Simulation summary

Task: estimate the hybrid DFT (HSE06) result for PtNi$_{3}$O$_{6}$ (R3).
Answer: theoretical band gap 1.82 eV

Task: estimate the hybrid DFT (HSE06) result for Ba$_{4}$Zn$_{6}$AlTlSn$_{8}$ (I$\bar{4}$2m).
Answer: theoretical band gap 0.00 eV

Q: What does DFT (r2SCAN) give for Na$_{3}$BiO$_{3}$ (I$\bar{4}$3m)?
A: The theoretical band gap is 3.42 eV.

Task: estimate the LC-ωPBE result for C$_{5}$H$_{6}$N$_{2}$O$_{4}$ (P$\bar{1}$).
Answer: theoretical band gap 10.82 eV

Q: What does hybrid DFT (HSE06) give for CoPdGe4 (R-3m) (-3% biaxial strain in the (0001) plane)?
A: The theoretical band gap is 0.00 eV.

Task: estimate the hybrid DFT (HSE06) result for MgZn2S3 (Cc).
Answer: theoretical band gap 3.77 eV

Task: estimate the hybrid DFT (HSE06) result for PdNi$_{2}$Al (P4/mmm).
Answer: theoretical band gap 0.00 eV

Task: estimate the hybrid DFT (HSE06) result for CuZr2N3 (R-3m).
Answer: theoretical band gap 2.36 eV

Task: estimate the r²SCANh result for Ba$_{8}$ZnSn$_{7}$O$_{16}$ (Cm).
Answer: theoretical band gap 2.04 eV

Task: estimate the DFT (LDA) result for Ir$_{2}$VAl (Fm$\bar{3}$m).
Answer: theoretical band gap 0.00 eV

Q: What does r²SCAN0 give for In$_{2}$S$_{5}$ (C2/m)?
A: The theoretical band gap is 2.76 eV.

Task: estimate the PBEsol+D3 result for ZnS (P3m1) (+2% biaxial strain in the (11-20) plane, other dimensions held).
Answer: theoretical band gap 1.99 eV
As measured, unstrained ZnS (phase not stated) has a band gap of 3.54 eV (298 K).

Task: estimate the GW (G0W0 from r²SCAN) result for ordered In$_{1.5}$Al$_{0.5}$O$_{3}$ (R$\bar{3}$).
Answer: theoretical band gap 3.81 eV

Task: estimate the HISS result for YCu$_{2}$Al$_{3}$ (P6/mmm).
Answer: theoretical band gap 0.00 eV

Task: estimate the DD-PBE0 result for Bi$_{5}$SbWO$_{12}$ (P1).
Answer: theoretical band gap 3.41 eV

Task: estimate the AM05 result for In$_{2}$GaAlAs$_{4}$ (Pm) (remark: doubtful: the gap is so narrow that the bands may be crossed or inverted).
Answer: theoretical band gap 0.09 eV

Q: What does rSCAN give for P (P42/mnm)?
A: The theoretical band gap is 0.00 eV.
Measurements on P (orthorhombic black phosphorus (A17), Cmce) find a band gap of 0.35 eV.

Q: What does DFT (r2SCAN) give for tetragonal CeC2 (I4/mmm)?
A: The theoretical band gap is 0.00 eV.
Experimentally, it has a band gap of 0 eV (CaC2 type, metallic, no gap).

Q: What does DFT (LDA) give for Mg4Zr4ZnCd (Cmmm)?
A: The theoretical band gap is 0.00 eV.

Q: What does hybrid DFT (HSE06) give for Sr$_{3}$AlN$_{3}$ (P6$_{3}$/m)?
A: The theoretical band gap is 1.37 eV.

Task: estimate the DFT (r2SCAN) result for ordered BeTe$_{0.75}$Se$_{0.25}$ (P$\bar{4}$m2).
Answer: theoretical band gap 2.31 eV

Q: What does DSH give for ZnCd3O2S2 (C2)?
A: The theoretical band gap is 1.96 eV.

Q: What does DFT (r2SCAN) give for FeB-type HfSi?
A: The theoretical band gap is 0.00 eV.

Q: What does DFT (r2SCAN) give for ScRh$_{2}$Si$_{3}$ (I4/mmm)?
A: The theoretical band gap is 0.00 eV.